Computed values

[HSE] orthorhombic CoPt(NH3)4(C2O4)2·4H2O (space group I222): size of the largest magnetic moment inside any cobalt atomic sphere = 2.62 μ_B
[HSE] monoclinic Ag2TcO2F4 (space group C2/m): size of the largest magnetic moment inside any technetium atomic sphere = 0.59 μ_B
[HSE] monoclinic MnH2F6 (space group C2/c): size of the largest magnetic moment inside any manganese atomic sphere = 2.40 μ_B
[HSE] monoclinic YbV(AsO4)2 (space group C2/m): size of the largest magnetic moment inside any vanadium atomic sphere = 1.49 μ_B, size of the largest magnetic moment inside any ytterbium atomic sphere = 0.98 μ_B
[HSE] tetragonal Cs2KMn2Br7 (space group I4/mmm): size of the largest magnetic moment inside any manganese atomic sphere = 4.51 μ_B
[HSE] ScCrO2Cl2 (space group Pmm2): size of the largest magnetic moment inside any chromium atomic sphere = 2.51 μ_B
[HSE] perovskite MnVO3 (space group Pnma): size of the largest magnetic moment inside any manganese atomic sphere = 4.16 μ_B, size of the largest magnetic moment inside any vanadium atomic sphere = 0.78 μ_B
[HSE] orthorhombic Sr4MnTaO8 (space group Cmmm): size of the largest magnetic moment inside any manganese atomic sphere = 3.36 μ_B
[HSE] RbRa4O5 (space group C2/m): size of the largest magnetic moment inside any oxygen atomic sphere = 0.27 μ_B
[HSE] CuNi2(PO4)2 (space group P21/c): size of the largest magnetic moment inside any nickel atomic sphere = 1.72 μ_B, size of the largest magnetic moment inside any copper atomic sphere = 0.77 μ_B
[HSE] trigonal CuMnRuO6 (space group P-31c): size of the largest magnetic moment inside any manganese atomic sphere = 2.56 μ_B, size of the largest magnetic moment inside any ruthenium atomic sphere = 1.47 μ_B, size of the largest magnetic moment inside any copper atomic sphere = 1.03 μ_B
[HSE] CoTiO3 (space group R-3): size of the largest magnetic moment inside any cobalt atomic sphere = 2.60 μ_B [experimental value: ordered moment 3.08 μB (for Co, at 1.5 K, by neutron diffraction, on a powder)]